First-principles data

Crystal & Symmetry & Case & Method & Remark & Result & experimental value \\
\hline
Au$_{2}$Sb$_{3}$ & #166 & - & r²SCAN & - & free-carrier plasma energy without interband screening 8.80 eV; smallest principal value of unscreened ħω_p 8.64 eV; position of the lowest plasmon resonance 10.46 eV; −ε$_{1}$/ε$_{2}$ at 633 nm 1.3; fraction of incident sunlight absorbed by an opaque specimen 14 %; visible transmittance T$_{vis}$ at a film thickness of 10 nm 13 % & - \\
cadmium selenide (0001) covered by trivanadium silicide & - & - & r²SCAN & - & γ$_{int}$ 0.70 J m-2 & - \\
Y3WO6(BO3) & P63 & - & r²SCAN & signs depend on the cell's orientation & ionic Pockels coefficient r33 1.43 pm/V; ionic Pockels coefficient r13 0.24 pm/V; ionic Pockels coefficient r41 -0.14 pm/V; ionic Pockels coefficient r51 -0.02 pm/V & - \\
LuAuSi & #187 & [0001] axis strained uniaxially by +0.75% & r²SCAN & - & V/N 19.1 Å3/atom & unstrained LuAuSi (P-6m2): volume 18.79 Å³/atom (diffraction) \\
Ce3ReN6 & Cmc21 & - & r²SCAN & - & worst-axis resistivity scaling figure of merit ρ$_{0}$ × λ 361 ×10⁻¹⁶ Ω m²; current spin polarization 100 % & - \\
Ni5SnTe2 & I4/mmm & - & r²SCAN+rVV10 & - & Sn-site V$_{zz}$ -2.85 ×10²¹ V/m²; tin electric field gradient (EFG) asymmetry parameter 0.00; Te-site V$_{zz}$ -8.71 ×10²¹ V/m²; tellurium electric field gradient (EFG) asymmetry parameter 0.00 & - \\
Bi$_{3}$ScNb$_{12}$O$_{36}$ & #8 & - & r²SCANh & - & V/N 12.5 Å3/atom & - \\
erlichmanite (osmium(IV) sulfide) & - & (111)-oriented surface, outermost layer 3 S, subsurface S, from the bulk band edges & HSE06 & - & surface electron affinity χ 5.97 eV & - \\
C$_{13}$H$_{16}$O$_{3}$ & #4 & - & HSE06 & - & computed smallest direct gap 4.88 eV; computed band-gap energy (incl. SOC) 4.88 eV & - \\
CuZn2InSe4 & I-42m & electrons & HSE06 + spin-orbit coupling & - & maximum S²σ/τ at 300 K 1.4 ×10¹⁰ W/(m K² s); maximum S²σ/τ at 600 K 3.7 ×10¹⁰ W/(m K² s); maximum S²σ/τ at 900 K 6.6 ×10¹⁰ W/(m K² s) & - \\
LaInGeS$_{4}$ & #4 & substitutional Fe on the Ge site & r²SCAN+rVV10 with HSE06 band edges & - & ZPL position for hole capture by a center of charge -2 1.55 eV; relaxation energy E$_{rel}$ (hole capture, initial charge -2) 0.43 eV; average phonon energy for hole capture in charge state -2 26 meV; S (Huang–Rhys, lower bound) for h⁺ capture at q = -2 16.8; classical barrier height E$_{b}$ for nonradiative h⁺ capture at q = -2 0.73 eV; PL peak position for radiative hole capture by the -2 charge state 1.12 eV & - \\
CdBiSb & #1 & - & r²SCAN+rVV10 & - & elastic constant C$_{26}$ 0.1 GPa; elastic constant C$_{34}$ 1.5 GPa; elastic constant C$_{35}$ 3.6 GPa; elastic constant C$_{36}$ 0.1 GPa; elastic constant C$_{45}$ 0.3 GPa & - \\
Sb$_{4}$Se$_{3}$Te$_{3}$ & #166 & - & rev-vdW-DF2 & - & heat of formation -0.20 eV per atom & - \\
Pd13Be11Al2 & Cmmm & - & r²SCAN & - & D$_{calc}$ 8.43 g cm⁻³; energy relative to the most stable decomposition products 23 meV/atom; cohesive energy per atom 4.54 eV per atom; DOS at the Fermi level 0.38 per eV per atom & - \\
YbFe2P2 & I4/mmm & - & r²SCAN & - & average QTAIM charge of Yb 1.47 e; average QTAIM charge of Fe 0.13 e; average QTAIM charge of P -0.86 e & - \\
Ta$_{3}$V$_{7}$Si$_{6}$ & #189 & - & r²SCAN & - & net magnetic moment μ 0.20 Bohr magnetons per atom & - \\
KCrZrS$_{4}$ & #10 & - & r²SCAN+rVV10 & - & heat of formation -1.53 eV per atom & - \\
Ni$_{7}$Pd & #187 & - & r²SCAN & - & net magnetic moment μ 0.68 Bohr magnetons per atom & - \\
SrTiF$_{6}$·2H$_{2}$O & #14 & - & r²SCAN & - & average Sr vibrational frequency ω$_{av}$ 136 cm⁻¹; average Ti vibrational frequency ω$_{av}$ 365 cm⁻¹; average O vibrational frequency ω$_{av}$ 378 cm⁻¹; average H vibrational frequency ω$_{av}$ 1684 cm⁻¹; average F vibrational frequency ω$_{av}$ 277 cm⁻¹ & - \\
HfZr$_{2}$Cu & #123 & - & optB88-vdW & - & lowest zone-centre optic mode frequency (negative when imaginary) 93.94 cm⁻¹ & - \\
ZnBe$_{2}$S$_{3}$ & #43 & n-type conduction & r²SCAN + spin-orbit coupling & - & thermopower S with 1e+18 carriers/cm³ at 300 K -396 μV K⁻¹; thermopower S with 1e+19 carriers/cm³ at 300 K -212 μV K⁻¹; thermopower S with 1e+20 carriers/cm³ at 300 K -102 μV K⁻¹; thermopower S with 1e+21 carriers/cm³ at 300 K -31 μV K⁻¹ & - \\
HfZrRh & I4mm & - & r²SCAN & - & free-carrier plasma energy without interband screening 4.13 eV; smallest principal value of unscreened ħω_p 3.66 eV; fraction of incident sunlight absorbed by an opaque specimen 41 %; visible transmittance T$_{vis}$ at a film thickness of 10 nm 17 %; average interband dielectric loss factor ε″ over the 800–2500 nm band 37 & - \\
Mg3MoO6 & R3 & Mg and Mo on each other's sites, charge: 0 & r²SCAN & - & site-exchange energy for two neighboring atoms 2.39 eV & - \\
SrCaPdSi$_{3}$ & #69 & - & r²SCAN & - & density of states at the Fermi level 0.36 per eV per atom & - \\
Na$_{4}$Ge$_{2}$Te$_{5}$ & #2 & - & r²SCAN+rVV10 & - & conduction-band effective mass 15° off the ac-plane normal 0.47 mₑ; effective mass m$_{n}$* for electrons 2° away from the a axis 0.85 mₑ; m$_{e}$* (⊥ ab) 8.0 mₑ & - \\
Tl$_{2}$AgBr$_{2}$Cl & #36 & - & r²SCAN+rVV10 & - & IE (monolayer) 5.16 eV; depth of the monolayer conduction band minimum below the vacuum level 2.03 eV; layer height h from lowest to highest nucleus 5.85 Å; d$_{interlayer}$ (bulk) 8.98 Å; closest interlayer contact distance 3.53 Å & - \\
PbSb2Te4 & R-3m & temperature: 600, bands: hse06, carriers: holes, doping: 19 & strained cells' stresses (r²SCAN+rVV10) & - & longitudinal modulus used as AMSET input 62 GPa & - \\
Ag$_{2}$CdSiS$_{4}$ & #121 & hole transport & r²SCAN + spin-orbit coupling & - & maximum S²σ/τ at 300 K 9.6 ×10¹⁰ W/(m K² s); maximum S²σ/τ at 600 K 24 ×10¹⁰ W/(m K² s); maximum S²σ/τ at 900 K 36 ×10¹⁰ W/(m K² s) & - \\
Mn2Ge2STe3 & R3m & - & N12 & not the ground state & near-E$_{F}$ spin polarization -16.04 %; maximum spin magnetic moment on a single atom 3.803 μB & - \\
C10H6N2S2 & C2/c & - & r²SCAN+rVV10 & - & m* of holes at 2° from the c-axis 1.6 mₑ; m*$_{h}$,b 2.5 mₑ & - \\
lanthanum monogermanide & #63 & - & r²SCAN & - & shortest Ge–Ge distance 2.62 Å; La–Ge nearest-neighbor distance 3.17 Å & - \\
NiPt$_{3}$Al & #63 & - & r²SCAN & - & Drude plasma frequency 4.86 eV; √⟨v_F²⟩ 4.71 ×10⁵ m/s; bulk resistivity × electron mean free path 12.2 ×10⁻¹⁶ Ω m²; smallest intraband plasma frequency 3.97 eV; max. plasma freq. 5.29 eV; electrical resistivity times electron mean free path (ρ·λ) for transport along the best axis 9.87 ×10⁻¹⁶ Ω m² & - \\